Hf5NbN6 [P-6m2], neutral H interstitial, 48-atom cell, from the pure elements by PET-OMAD-S (machine-learned potential) -> formation energy 0.45 eV
Sc5Ag4Zn [P4/mmm] by r2SCAN-L -> density of states within about 0.2 eV of the Fermi level 0.841 states/eV per atom
RuZn5 [Cmmm] by DFT (r2SCAN) -> states at the Fermi level per eV per atom of its element (Ru 4d) 0.85, states at the Fermi level per eV per atom of its element (Zn 3d) 0.008
Ag2ZrS3 [Cc] by DFT (r2SCAN) -> elastic constant (C44) 10.9 GPa, elastic constant (C55) 21.6 GPa, elastic constant (C66) 9.8 GPa, elastic constant (C15) 5.5 GPa, elastic constant (C25) 2.0 GPa, elastic constant (C35) 4.6 GPa
MgTi2C [R-3m], (11-20) surface, 7.7 Å film by DFT-PBEsol -> surface energy 2.31 J/m²
C11H12ClN3S2 [P-1] by r2SCAN+rVV10 -> elastic constant (C11) 24.7 GPa, elastic constant (C12) 9.9 GPa, elastic constant (C13) 9.1 GPa, elastic constant (C22) 21.0 GPa, elastic constant (C23) 10.9 GPa, elastic constant (C33) 18.7 GPa
BaNi9As5 [P6_3/mmc], dilute Al dopant by DFT (r2SCAN) (remark: it replaces As) -> heat of solution at saturation 0.64 eV, change of volume 1.5 Å³ per solute atom
LiGaGe [P63mc] by r2SCAN+rVV10 -> volume 16.9 Å³ per atom; vs observed: volume 17.07 Å³/atom (diffraction)
yttrium francisite (YCu3O2(SeO3)2Cl) by DFT (r2SCAN) -> electron effective mass 3.60 electron masses
CuSn2 [I4/mcm] by DFT (r2SCAN) -> field gradient Vzz (Cu) -1.68 ×10²¹ V/m², field gradient's asymmetry (Cu) 0.00, quadrupole coupling size (Cu) 8.95 MHz, highest NQR line (Cu) 4.48 MHz, field gradient Vzz (Sn) -4.11 ×10²¹ V/m², field gradient's asymmetry (Sn) 0.22
Nb2CoNiSi2 [R-3m] by MGGAC -> density of states within about 0.2 eV of the Fermi level 0.779 states/eV per atom
AgBiPtS3 [P2_12_12_1] by r2SCAN shifted to the HSE06 gap+SOC -> refractive index at 589 nm (along a) 3.93, refractive index at 589 nm (along b) 4.21, refractive index at 589 nm (along c) 4.30
Mg4CuZnGa2 [R-3m] by PET-OMat-S (machine-learned potential) -> elastic constant C11 77.24 GPa, elastic constant C12 36.73 GPa, elastic constant C13 24.94 GPa, elastic constant C33 88.63 GPa, elastic constant C44 7.72 GPa
La6Mg23Ge [Fm-3m] by DFT (r2SCAN) -> formation energy -0.20 eV per atom
Au6BSn2 [Fm-3m], on the lattice of Ni6BSn2 by GAM (remark: doubtful) -> density of states within about 0.2 eV of the Fermi level 0.347 states/eV per atom
La2Ag5Al5 [Pmmm] by Meep, on r2SCAN -> contrast of the mask's dense lines 93.3 %, mask's difference in best focus between two pitches 14.4 nm
NbAs2 [C2/m], (10-1) face, outermost layer As, subsurface As and Nb by DFT (r2SCAN) -> outer atoms move out from slab middle (As) -0.09 Å
Ti2WZn [P4/mmm] by DFT (r2SCAN) -> bulk modulus 147 GPa
Gd2Al [Pnma] by DFT (r2SCAN) -> states at the Fermi level 0.78 per eV per atom
HfPt2Au [I4/mmm] by hybrid DFT (HSE06) -> volume 16.6 Å³ per atom
ZrNb2N2 [R-3m] by DFT (r2SCAN) -> bulk modulus 255 GPa
NaZn2InTe4 [I-42m] by r2SCAN+rVV10 -> energy above hull 59 meV/atom, cohesive energy 2.72 eV/atom, density 4.99 g/cm³, formation energy with spin-orbit coupling -0.567 eV/atom
ZrGeO4 [I41/a] by DFT (r2SCAN) -> highest polar longitudinal frequency 832 cm-1
Cu2CoTi3S8 [R-3m] by DFT (r2SCAN) -> quadrupole coupling size (Co) 5.55 MHz, highest NQR line (Co) 1.19 MHz, field gradient Vzz (Ti) -1.58 ×10²¹ V/m², field gradient's asymmetry (Ti) 0.61, quadrupole coupling size (Ti) 9.44 MHz, highest NQR line (Ti) 1.94 MHz